Computed values

compound; symmetry; experiment; method; remark; result
rhombohedral Ag3 Cs2 P2 Rb1; No. 166; -; r2SCAN+rVV10; -; "Rb NQCC (absolute value) 10.2 MHz; highest NQR transition frequency for Rb 5.09 MHz; EFG Vzz (Ag) -22.8 ×10²¹ V/m²; electric field gradient asymmetry η at the silver nucleus 0.15; EFG Vzz (P) 0.57 ×10²¹ V/m²; electric field gradient asymmetry η at the phosphorus nucleus 0.00"
triclinic Al4 Gd4 O11; No. 1; -; r2SCAN shifted to the HSE06 gap; -; "calculated excess of the optical onset over the energy gap 0.46 eV; direct optical absorption onset E_onset at 10 μm⁻¹ 3.20 eV; α_dir(589 nm) 0.00 per μm; ideal solar cell efficiency for a 0.5 μm thick absorber with direct absorption only 7.3 %"
galena (PbS); -; highest zone-centre phonon = 65 cm⁻¹ (at 300 K); r2SCAN; without LO-TO splitting; top zone-centre optical mode 41 cm^-1
Tb6Ni2Ga; Immm; -; r2SCAN; metallic, and in good metals electrons carry most of the heat; "B/G 2.54; speed of longitudinal sound waves 3.26 km s⁻¹; transverse sound velocity 1.65 km s⁻¹; mean acoustic wave velocity 1.85 km s⁻¹; Debye temperature (ΘD) 190 K; minimum lattice thermal conductivity 0.43 W m-1 K-1"